Formula	Symmetry	Method	Result	experiment
tetragonal Mg2Pd5Hg2Cd	P4/mmm	a learned potential, quasi-harmonic to first order, on a structure that the potential relaxed and DFT didn't	mean linear thermal expansivity at 300 K calculated with a machine-learned force field (MLFF) 14.8 10⁻⁶/K; average Grüneisen parameter at 300 K from a machine-learning potential 2.25; thermal pressure coefficient at 300 K from a machine-learning potential 5.50 MPa/K; a-axis CTE at 300 K (MLIP) 23.3 10⁻⁶/K; coefficient of thermal expansion in the b direction at 300 K calculated with a machine learning interatomic potential 23.3 10⁻⁶/K; thermal expansion coefficient along the c axis at 300 K from a machine-learned potential -2.3 10⁻⁶/K	-
rhombohedral ZnCoO2	R-3m	a learned potential, quasi-harmonic to first order, on a structure that the potential relaxed and DFT didn't	mean linear thermal expansivity at 300 K calculated with a machine-learned force field (MLFF) 11.6 10⁻⁶/K; mean linear thermal expansion coefficient from 300 to 1000 K predicted by a machine-learning potential 13.0 10⁻⁶/K; average Grüneisen parameter at 300 K from a machine-learning potential 1.84; thermal pressure coefficient at 300 K from a machine-learning potential 6.64 MPa/K; a-axis CTE at 300 K (MLIP) 11.9 10⁻⁶/K; coefficient of thermal expansion in the b direction at 300 K calculated with a machine learning interatomic potential 11.9 10⁻⁶/K	ZnCoO2 (alloy, Fm-3m): linear thermal expansion coefficient = 14.9 10⁻⁶/K (300 to 900 K, synchrotron powder XRD)
hexagonal MgCoNi2B2	P6_222	a learned potential, quasi-harmonic to first order, on a structure that the potential relaxed and DFT didn't	mean linear thermal expansivity at 300 K calculated with a machine-learned force field (MLFF) 9.8 10⁻⁶/K; mean linear thermal expansion coefficient from 300 to 1000 K predicted by a machine-learning potential 11.4 10⁻⁶/K; average Grüneisen parameter at 300 K from a machine-learning potential 1.68; thermal pressure coefficient at 300 K from a machine-learning potential 5.63 MPa/K; a-axis CTE at 300 K (MLIP) 10.9 10⁻⁶/K; coefficient of thermal expansion in the b direction at 300 K calculated with a machine learning interatomic potential 10.9 10⁻⁶/K	-
monoclinic Zn2NiGeO5	Cm	PET-OMat, quasi-harmonic to first order (on a structure that the potential relaxed and DFT didn't)	mean linear thermal expansivity at 300 K calculated with a machine-learned force field (MLFF) 10.6 10⁻⁶/K; mean linear thermal expansion coefficient from 300 to 1000 K predicted by a machine-learning potential 12.2 10⁻⁶/K; average Grüneisen parameter at 300 K from a machine-learning potential 1.43	-
hexagonal Zr5Ir3B	P6_3/mcm	a learned potential, quasi-harmonic to first order, on a structure that the potential relaxed and DFT didn't	mean linear thermal expansivity at 300 K calculated with a machine-learned force field (MLFF) 8.4 10⁻⁶/K; mean linear thermal expansion coefficient from 300 to 1000 K predicted by a machine-learning potential 8.7 10⁻⁶/K; average Grüneisen parameter at 300 K from a machine-learning potential 2.01; thermal pressure coefficient at 300 K from a machine-learning potential 4.41 MPa/K; a-axis CTE at 300 K (MLIP) 4.5 10⁻⁶/K; coefficient of thermal expansion in the b direction at 300 K calculated with a machine learning interatomic potential 4.5 10⁻⁶/K	-
CaRu2P2	I4/mmm	PET-OMAD, quasi-harmonic to first order, on a structure that the potential relaxed and DFT didn't	mean linear thermal expansivity at 300 K calculated with a machine-learned force field (MLFF) 14.3 10⁻⁶/K; average Grüneisen parameter at 300 K from a machine-learning potential 1.75; thermal pressure coefficient at 300 K from a machine-learning potential 4.07 MPa/K; a-axis CTE at 300 K (MLIP) 3.3 10⁻⁶/K; coefficient of thermal expansion in the b direction at 300 K calculated with a machine learning interatomic potential 3.3 10⁻⁶/K; thermal expansion coefficient along the c axis at 300 K from a machine-learned potential 36.1 10⁻⁶/K	-
rhombohedral Li4ZnP2	R-3m	a learned potential, quasi-harmonic to first order, on a structure that the potential relaxed and DFT didn't	mean linear thermal expansivity at 300 K calculated with a machine-learned force field (MLFF) 26.2 10⁻⁶/K; average Grüneisen parameter at 300 K from a machine-learning potential 1.65; thermal pressure coefficient at 300 K from a machine-learning potential 4.05 MPa/K; a-axis CTE at 300 K (MLIP) 26.3 10⁻⁶/K; coefficient of thermal expansion in the b direction at 300 K calculated with a machine learning interatomic potential 26.3 10⁻⁶/K; thermal expansion coefficient along the c axis at 300 K from a machine-learned potential 26.0 10⁻⁶/K	-
orthorhombic Ho2Yb7O10	Cmcm	a learned potential, quasi-harmonic to first order, on a structure that the potential relaxed and DFT didn't	mean linear thermal expansivity at 300 K calculated with a machine-learned force field (MLFF) 11.9 10⁻⁶/K; mean linear thermal expansion coefficient from 300 to 1000 K predicted by a machine-learning potential 13.0 10⁻⁶/K; average Grüneisen parameter at 300 K from a machine-learning potential 1.55; thermal pressure coefficient at 300 K from a machine-learning potential 3.98 MPa/K; a-axis CTE at 300 K (MLIP) 11.2 10⁻⁶/K; coefficient of thermal expansion in the b direction at 300 K calculated with a machine learning interatomic potential 11.8 10⁻⁶/K	-
hexagonal Hf6OsSb2	P-62m	PET-OMat, quasi-harmonic to first order (on a structure that the potential relaxed and DFT didn't)	mean linear thermal expansivity at 300 K calculated with a machine-learned force field (MLFF) 6.2 10⁻⁶/K; mean linear thermal expansion coefficient from 300 to 1000 K predicted by a machine-learning potential 6.4 10⁻⁶/K; a-axis CTE at 300 K (MLIP) 2.5 10⁻⁶/K; coefficient of thermal expansion in the b direction at 300 K calculated with a machine learning interatomic potential 2.5 10⁻⁶/K; thermal expansion coefficient along the c axis at 300 K from a machine-learned potential 13.6 10⁻⁶/K	-
Nd3N2Se	P-3m1	a learned potential, quasi-harmonic to first order, on a structure that the potential relaxed and DFT didn't	mean linear thermal expansivity at 300 K calculated with a machine-learned force field (MLFF) 8.6 10⁻⁶/K; mean linear thermal expansion coefficient from 300 to 1000 K predicted by a machine-learning potential 9.2 10⁻⁶/K; average Grüneisen parameter at 300 K from a machine-learning potential 1.56; thermal pressure coefficient at 300 K from a machine-learning potential 3.08 MPa/K; a-axis CTE at 300 K (MLIP) 9.4 10⁻⁶/K; coefficient of thermal expansion in the b direction at 300 K calculated with a machine learning interatomic potential 9.4 10⁻⁶/K	-
La2Pd3Ge4	Cmcm	a learned potential, quasi-harmonic to first order, on a structure that the potential relaxed and DFT didn't	mean linear thermal expansivity at 300 K calculated with a machine-learned force field (MLFF) 11.8 10⁻⁶/K; mean linear thermal expansion coefficient from 300 to 1000 K predicted by a machine-learning potential 12.2 10⁻⁶/K; average Grüneisen parameter at 300 K from a machine-learning potential 1.96; thermal pressure coefficient at 300 K from a machine-learning potential 3.94 MPa/K; a-axis CTE at 300 K (MLIP) 14.4 10⁻⁶/K; coefficient of thermal expansion in the b direction at 300 K calculated with a machine learning interatomic potential 8.6 10⁻⁶/K	-
cubic PaTc2Si	Fm-3m	PET-OMat, quasi-harmonic to first order (on a structure that the potential relaxed and DFT didn't)	mean linear thermal expansivity at 300 K calculated with a machine-learned force field (MLFF) 11.0 10⁻⁶/K; mean linear thermal expansion coefficient from 300 to 1000 K predicted by a machine-learning potential 11.3 10⁻⁶/K; average Grüneisen parameter at 300 K from a machine-learning potential 2.58; a-axis CTE at 300 K (MLIP) 11.0 10⁻⁶/K; coefficient of thermal expansion in the b direction at 300 K calculated with a machine learning interatomic potential 11.0 10⁻⁶/K; thermal expansion coefficient along the c axis at 300 K from a machine-learned potential 11.0 10⁻⁶/K	-
rhombohedral Ca2RhAg3	R-3m	PET-OMAD, quasi-harmonic to first order (on a structure that the potential relaxed and DFT didn't)	mean linear thermal expansivity at 300 K calculated with a machine-learned force field (MLFF) 15.2 10⁻⁶/K; average Grüneisen parameter at 300 K from a machine-learning potential 1.81; a-axis CTE at 300 K (MLIP) 19.8 10⁻⁶/K; coefficient of thermal expansion in the b direction at 300 K calculated with a machine learning interatomic potential 19.8 10⁻⁶/K; thermal expansion coefficient along the c axis at 300 K from a machine-learned potential 5.8 10⁻⁶/K	-
cubic Mg2Si	Fm-3m	PET-OMAD, quasi-harmonic to first order (on a structure that the potential relaxed and DFT didn't)	mean linear thermal expansivity at 300 K calculated with a machine-learned force field (MLFF) 15.8 10⁻⁶/K; mean linear thermal expansion coefficient from 300 to 1000 K predicted by a machine-learning potential 17.0 10⁻⁶/K; average Grüneisen parameter at 300 K from a machine-learning potential 1.42; a-axis CTE at 300 K (MLIP) 15.8 10⁻⁶/K; coefficient of thermal expansion in the b direction at 300 K calculated with a machine learning interatomic potential 15.8 10⁻⁶/K; thermal expansion coefficient along the c axis at 300 K from a machine-learned potential 15.8 10⁻⁶/K	linear thermal expansion coefficient = 14.8 10⁻⁶/K (CaF2 type), Grüneisen parameter = 1.17 (polycrystal, 295 K, macroscopic value from thermal expansion and calorimetry)
hexagonal LiCa2Al3	P6_3/mmc	PET-OMat, quasi-harmonic to first order (on a structure that the potential relaxed and DFT didn't)	mean linear thermal expansivity at 300 K calculated with a machine-learned force field (MLFF) 27.6 10⁻⁶/K; a-axis CTE at 300 K (MLIP) 3.0 10⁻⁶/K; coefficient of thermal expansion in the b direction at 300 K calculated with a machine learning interatomic potential 3.0 10⁻⁶/K; thermal expansion coefficient along the c axis at 300 K from a machine-learned potential 76.8 10⁻⁶/K	-
cubic Ba4SrRh6Sb6	Im-3m	a learned potential, quasi-harmonic to first order, on a structure that the potential relaxed and DFT didn't	mean linear thermal expansivity at 300 K calculated with a machine-learned force field (MLFF) 11.4 10⁻⁶/K; mean linear thermal expansion coefficient from 300 to 1000 K predicted by a machine-learning potential 11.7 10⁻⁶/K; average Grüneisen parameter at 300 K from a machine-learning potential 1.62; thermal pressure coefficient at 300 K from a machine-learning potential 2.65 MPa/K; a-axis CTE at 300 K (MLIP) 11.4 10⁻⁶/K; coefficient of thermal expansion in the b direction at 300 K calculated with a machine learning interatomic potential 11.4 10⁻⁶/K	-
tetragonal Na2ZnSiSe4	I-42m	PET-OMAD, quasi-harmonic to first order (on a structure that the potential relaxed and DFT didn't)	mean linear thermal expansivity at 300 K calculated with a machine-learned force field (MLFF) 33.7 10⁻⁶/K; average Grüneisen parameter at 300 K from a machine-learning potential 1.68; a-axis CTE at 300 K (MLIP) 43.5 10⁻⁶/K; coefficient of thermal expansion in the b direction at 300 K calculated with a machine learning interatomic potential 43.5 10⁻⁶/K; thermal expansion coefficient along the c axis at 300 K from a machine-learned potential 14.3 10⁻⁶/K	-
Y4MgCo6Ge6	Im-3m	PET-OMAD, quasi-harmonic to first order, on a structure that the potential relaxed and DFT didn't	mean linear thermal expansivity at 300 K calculated with a machine-learned force field (MLFF) 10.8 10⁻⁶/K; mean linear thermal expansion coefficient from 300 to 1000 K predicted by a machine-learning potential 11.3 10⁻⁶/K; average Grüneisen parameter at 300 K from a machine-learning potential 1.55; thermal pressure coefficient at 300 K from a machine-learning potential 3.74 MPa/K; a-axis CTE at 300 K (MLIP) 10.8 10⁻⁶/K; coefficient of thermal expansion in the b direction at 300 K calculated with a machine learning interatomic potential 10.8 10⁻⁶/K	-
cubic PaTaRe2	Fm-3m	PET-OMat, quasi-harmonic to first order (on a structure that the potential relaxed and DFT didn't)	mean linear thermal expansivity at 300 K calculated with a machine-learned force field (MLFF) 7.1 10⁻⁶/K; mean linear thermal expansion coefficient from 300 to 1000 K predicted by a machine-learning potential 7.3 10⁻⁶/K; average Grüneisen parameter at 300 K from a machine-learning potential 1.99; a-axis CTE at 300 K (MLIP) 7.1 10⁻⁶/K; coefficient of thermal expansion in the b direction at 300 K calculated with a machine learning interatomic potential 7.1 10⁻⁶/K; thermal expansion coefficient along the c axis at 300 K from a machine-learned potential 7.1 10⁻⁶/K	-
TbW2Si2C	P4/mmm	PET-OMat, quasi-harmonic to first order, on a structure that the potential relaxed and DFT didn't	mean linear thermal expansivity at 300 K calculated with a machine-learned force field (MLFF) 8.7 10⁻⁶/K; a-axis CTE at 300 K (MLIP) 3.2 10⁻⁶/K; coefficient of thermal expansion in the b direction at 300 K calculated with a machine learning interatomic potential 3.2 10⁻⁶/K; thermal expansion coefficient along the c axis at 300 K from a machine-learned potential 19.6 10⁻⁶/K	-
tetragonal Ba3Hf2Ta2O12	P-4m2	PET-OMAD, quasi-harmonic to first order (on a structure that the potential relaxed and DFT didn't)	mean linear thermal expansivity at 300 K calculated with a machine-learned force field (MLFF) 5.1 10⁻⁶/K; mean linear thermal expansion coefficient from 300 to 1000 K predicted by a machine-learning potential 6.1 10⁻⁶/K; average Grüneisen parameter at 300 K from a machine-learning potential 1.13; a-axis CTE at 300 K (MLIP) 4.4 10⁻⁶/K; coefficient of thermal expansion in the b direction at 300 K calculated with a machine learning interatomic potential 4.4 10⁻⁶/K; thermal expansion coefficient along the c axis at 300 K from a machine-learned potential 6.5 10⁻⁶/K	-
hexagonal CaPdZn	P-62m	PET-OMAD, quasi-harmonic to first order (on a structure that the potential relaxed and DFT didn't)	mean linear thermal expansivity at 300 K calculated with a machine-learned force field (MLFF) 16.4 10⁻⁶/K; a-axis CTE at 300 K (MLIP) 15.3 10⁻⁶/K; coefficient of thermal expansion in the b direction at 300 K calculated with a machine learning interatomic potential 15.3 10⁻⁶/K; thermal expansion coefficient along the c axis at 300 K from a machine-learned potential 18.8 10⁻⁶/K	-
monoclinic MgSn2F6	C2/c	a learned potential, quasi-harmonic to first order, on a structure that the potential relaxed and DFT didn't	mean linear thermal expansivity at 300 K calculated with a machine-learned force field (MLFF) 29.2 10⁻⁶/K; average Grüneisen parameter at 300 K from a machine-learning potential 0.50; thermal pressure coefficient at 300 K from a machine-learning potential 0.90 MPa/K	-
rhombohedral Lu2Ni3Zn14	R-3m	a learned potential, quasi-harmonic to first order, on a structure that the potential relaxed and DFT didn't	mean linear thermal expansivity at 300 K calculated with a machine-learned force field (MLFF) 16.9 10⁻⁶/K; mean linear thermal expansion coefficient from 300 to 1000 K predicted by a machine-learning potential 17.5 10⁻⁶/K; average Grüneisen parameter at 300 K from a machine-learning potential 1.91; thermal pressure coefficient at 300 K from a machine-learning potential 5.09 MPa/K; a-axis CTE at 300 K (MLIP) 16.9 10⁻⁶/K; coefficient of thermal expansion in the b direction at 300 K calculated with a machine learning interatomic potential 16.9 10⁻⁶/K	-
cubic La5Pt3Al2	I2_13	a learned potential, quasi-harmonic to first order, on a structure that the potential relaxed and DFT didn't	mean linear thermal expansivity at 300 K calculated with a machine-learned force field (MLFF) 10.1 10⁻⁶/K; mean linear thermal expansion coefficient from 300 to 1000 K predicted by a machine-learning potential 10.4 10⁻⁶/K; average Grüneisen parameter at 300 K from a machine-learning potential 1.46; thermal pressure coefficient at 300 K from a machine-learning potential 2.28 MPa/K; a-axis CTE at 300 K (MLIP) 10.1 10⁻⁶/K; coefficient of thermal expansion in the b direction at 300 K calculated with a machine learning interatomic potential 10.1 10⁻⁶/K	-
tetragonal Tm4IrHg3	P4/mmm	a learned potential, quasi-harmonic to first order, on a structure that the potential relaxed and DFT didn't	mean linear thermal expansivity at 300 K calculated with a machine-learned force field (MLFF) 13.4 10⁻⁶/K; mean linear thermal expansion coefficient from 300 to 1000 K predicted by a machine-learning potential 13.5 10⁻⁶/K; average Grüneisen parameter at 300 K from a machine-learning potential 1.97; thermal pressure coefficient at 300 K from a machine-learning potential 3.60 MPa/K; a-axis CTE at 300 K (MLIP) 14.9 10⁻⁶/K; coefficient of thermal expansion in the b direction at 300 K calculated with a machine learning interatomic potential 14.9 10⁻⁶/K	-
LaCo4B4	P42/n	a learned potential, quasi-harmonic to first order, on a structure that the potential relaxed and DFT didn't	mean linear thermal expansivity at 300 K calculated with a machine-learned force field (MLFF) 7.3 10⁻⁶/K; mean linear thermal expansion coefficient from 300 to 1000 K predicted by a machine-learning potential 8.7 10⁻⁶/K; average Grüneisen parameter at 300 K from a machine-learning potential 1.43; thermal pressure coefficient at 300 K from a machine-learning potential 4.26 MPa/K; a-axis CTE at 300 K (MLIP) 8.0 10⁻⁶/K; coefficient of thermal expansion in the b direction at 300 K calculated with a machine learning interatomic potential 8.0 10⁻⁶/K	-
Zr5Ge3B	P63/mcm	a learned potential, quasi-harmonic to first order, on a structure that the potential relaxed and DFT didn't	mean linear thermal expansivity at 300 K calculated with a machine-learned force field (MLFF) 7.7 10⁻⁶/K; mean linear thermal expansion coefficient from 300 to 1000 K predicted by a machine-learning potential 8.2 10⁻⁶/K; average Grüneisen parameter at 300 K from a machine-learning potential 1.53; thermal pressure coefficient at 300 K from a machine-learning potential 3.23 MPa/K; a-axis CTE at 300 K (MLIP) 6.3 10⁻⁶/K; coefficient of thermal expansion in the b direction at 300 K calculated with a machine learning interatomic potential 6.3 10⁻⁶/K	-
Cu3Au-type NbIr3	-	PET-OMAD, quasi-harmonic to first order (on a structure that the potential relaxed and DFT didn't)	mean linear thermal expansivity at 300 K calculated with a machine-learned force field (MLFF) 6.8 10⁻⁶/K; mean linear thermal expansion coefficient from 300 to 1000 K predicted by a machine-learning potential 7.0 10⁻⁶/K; average Grüneisen parameter at 300 K from a machine-learning potential 2.36; a-axis CTE at 300 K (MLIP) 6.8 10⁻⁶/K; coefficient of thermal expansion in the b direction at 300 K calculated with a machine learning interatomic potential 6.8 10⁻⁶/K; thermal expansion coefficient along the c axis at 300 K from a machine-learned potential 6.8 10⁻⁶/K	-
orthorhombic MoNiB	Pnma	a learned potential, quasi-harmonic to first order, on a structure that the potential relaxed and DFT didn't	mean linear thermal expansivity at 300 K calculated with a machine-learned force field (MLFF) 6.8 10⁻⁶/K; mean linear thermal expansion coefficient from 300 to 1000 K predicted by a machine-learning potential 7.9 10⁻⁶/K; average Grüneisen parameter at 300 K from a machine-learning potential 1.83; thermal pressure coefficient at 300 K from a machine-learning potential 6.02 MPa/K; a-axis CTE at 300 K (MLIP) 8.1 10⁻⁶/K; coefficient of thermal expansion in the b direction at 300 K calculated with a machine learning interatomic potential 3.6 10⁻⁶/K	-
CaCu3Co4O12	Im-3	a learned potential, quasi-harmonic to first order, on a structure that the potential relaxed and DFT didn't	mean linear thermal expansivity at 300 K calculated with a machine-learned force field (MLFF) 6.8 10⁻⁶/K; mean linear thermal expansion coefficient from 300 to 1000 K predicted by a machine-learning potential 9.0 10⁻⁶/K; average Grüneisen parameter at 300 K from a machine-learning potential 1.30; thermal pressure coefficient at 300 K from a machine-learning potential 4.37 MPa/K; a-axis CTE at 300 K (MLIP) 6.8 10⁻⁶/K; coefficient of thermal expansion in the b direction at 300 K calculated with a machine learning interatomic potential 6.8 10⁻⁶/K	-
orthorhombic VPdAu	Pnma	a learned potential, quasi-harmonic to first order, on a structure that the potential relaxed and DFT didn't	mean linear thermal expansivity at 300 K calculated with a machine-learned force field (MLFF) 11.2 10⁻⁶/K; mean linear thermal expansion coefficient from 300 to 1000 K predicted by a machine-learning potential 11.6 10⁻⁶/K; average Grüneisen parameter at 300 K from a machine-learning potential 2.38; thermal pressure coefficient at 300 K from a machine-learning potential 6.33 MPa/K; a-axis CTE at 300 K (MLIP) 16.2 10⁻⁶/K; coefficient of thermal expansion in the b direction at 300 K calculated with a machine learning interatomic potential 5.5 10⁻⁶/K	-